We ran r²SCAN+D3(BJ) on ZrS2 (R-3m) (at 1.5 GPa) and found that its lowest Γ-point phonon frequency excluding acoustic modes (imaginary reported as negative) is 166.7 cm-1. We ran r²SCAN with spin–orbit coupling on holes in BiMg2O2(PO4) (No. 63) and found that its Seebeck coefficient α for a doping density of 1e+18/cm³ at 900 K is 838 μV K⁻¹, its Seebeck coefficient α for a doping density of 1e+19/cm³ at 900 K is 639 μV K⁻¹, its Seebeck coefficient α for a doping density of 1e+20/cm³ at 900 K is 441 μV K⁻¹ and its Seebeck coefficient α for a doping density of 1e+21/cm³ at 900 K is 243 μV K⁻¹. We ran r2SCAN meta-GGA on RuIr4 (R-3m) and found that its lowest Γ-point phonon frequency excluding acoustic modes (imaginary reported as negative) is 80.62 cm-1. We ran Boltzmann equation in r²SCAN on TlTaO3 (P21/c) (temperature: 300) and found that its mean κ_lat at T = 300 K obtained by solving the phonon Boltzmann equation with r2SCAN force constants is 0.71 W/m-K, its r2SCAN BTE phonon thermal conductivity κ_ph in the direction of poorest heat conduction at 300 K is 0.53 W/m-K, its κ_ph anisotropy ratio (max/min, 300 K, r2SCAN-BTE) is 1.68, its mean fractional phonon linewidth ⟨Γ/ω⟩ at T = 300 K from r²SCAN is 6.3 % and its off-diagonal share of the lattice thermal conductivity at 300 K from r2SCAN Boltzmann transport is 57.86 %. We ran r2SCAN meta-GGA on LaCuO3 (No. 40) and found that its second-order elastic constant C11 is 293 GPa, its second-order elastic constant C12 is 78.2 GPa, its second-order elastic constant C13 is 91.3 GPa, its second-order elastic constant C22 is 205 GPa, its second-order elastic constant C23 is 85.7 GPa and its second-order elastic constant C33 is 159 GPa. We ran r²SCAN+rVV10 on a tin atom occupying an arsenic lattice site (next to 1 Ga and 3 In) in In5GaN4As2 (No. 1) (sublattice concentration 1/4) and found that its DOS within ~0.4 eV of E_F is 0.072 states/eV per atom. When CaCu3O4 (No. 65) is calculated with PBEsol+DMFT, the largest local d moment surviving at long times in the paramagnet is 0.472 μ_B, the max. d-shell μ_inst is 0.912 μ_B and the effective mass enhancement is 3.612. In the lab, PbSe0.5Te0.5 (alloy, Fm-3m) shows a band gap of 0.3 eV (300 K, optical gap). We ran evGW0@PBEsol on Pb2SeTe (Pmn21) and found that its theoretical E_g (direct) is 0.854 eV. We ran r2SCAN meta-GGA on ScMnFeSi2 (I-4m2) and found that its modulus of the manganese nuclear quadrupole coupling e²Qq/h is 14.4 MHz, its Mn NQR frequency ν_NQR (highest line) is 4.33 MHz, its principal EFG component V_zz at the Fe site is -0.77 ×10²¹ V/m², its Fe quadrupolar asymmetry parameter η_Q is 0.00, its principal EFG component V_zz at the Si site is -0.57 ×10²¹ V/m² and its Si quadrupolar asymmetry parameter η_Q is 0.29. We ran r2SCAN meta-GGA on Na3NpV2S6 (No. 12) and found that its m_e* is 41.00 m₀. We ran PBEsol+DMFT on Mn2Fe3Pt3 (R3m) and found that its largest local d moment surviving at long times in the paramagnet is 3.421 μ_B and its max. d-shell μ_inst is 3.615 μ_B. When rhombohedral AgScO2 (01-12) on cubic BeSe (100) is calculated with r²SCAN+rVV10, the work of separation is 1.07 J m⁻², the shortest nearest-neighbor distance across the interface is 1.54 Å and the interface dipole potential is -1.14 eV.